Calculated properties

Formula; Space group; System; Method; Remark; Result; observed
trigonal HfSTe; P3m1, no. 156; isolated sheet, 2 ML; PBE+D3(BJ); -; cleavage energy E_cl 0.4 J m⁻²; -
trigonal InBNP; P3m1, no. 156; -; hybrid DFT (HSE06); -; calculated direct gap E_g,dir 0.720 eV; -
tetragonal BiOI; -; -; r²SCAN+D4; -; mean atomic volume 25 Å3/atom; volume 24.34 Å³/atom (295 K, diffraction)
orthorhombic Tl2GeCl4; Aea2, no. 41; -; r²SCAN+rVV10; -; heat of formation -1.1 eV atom⁻¹; -
Ir2GeSi; Pmc21; -; anisotropic Eliashberg theory in r²SCAN; -; anisotropic Eliashberg T_c (r2SCAN) 7.7 K; -
rhombohedral BiFeO3; R3c, no. 161; -; mBJ; doubtful; hole effective mass (harmonic mean over directions) 1.634 m_0; -
triclinic TlCuTiF7; P-1, no. 2; -; r²SCAN+U; -; "D_calc 5.33 g/cm³; signed distance to the hull of all other phases (positive above) 37 meV atom⁻¹"; -
monoclinic NiRuP4; P2_1, no. 4; -; r²SCAN, of the electrons alone, at long wavelengths; -; "refractive index (RI) 5.359; birefringence Δn 0.459"; -
monoclinic AgO; P2_1/c, no. 14; -; DFT (r2SCAN); -; heat of formation -0.2 eV atom⁻¹; formation enthalpy -24.3 kJ/mol for Ag2O2, or -0.063 eV/atom (single crystal, 298 K)
trigonal GaAlBP3; P3m1, no. 156; -; PET-OMat-S (machine-learned potential); without LO-TO splitting; top zone-centre optical mode 701 cm-1; -
tetragonal AuCuSn; I4/mmm, no. 139; -; MACE-MPA-0 (machine-learned potential); -; heat of formation -0.1 eV atom⁻¹; -
Bi2Se3; -; isolated sheet, 180°-twisted bilayer, Se-on-Bi stacking; PBE+D4; -; bilayer binding energy 0.382 J m⁻²; -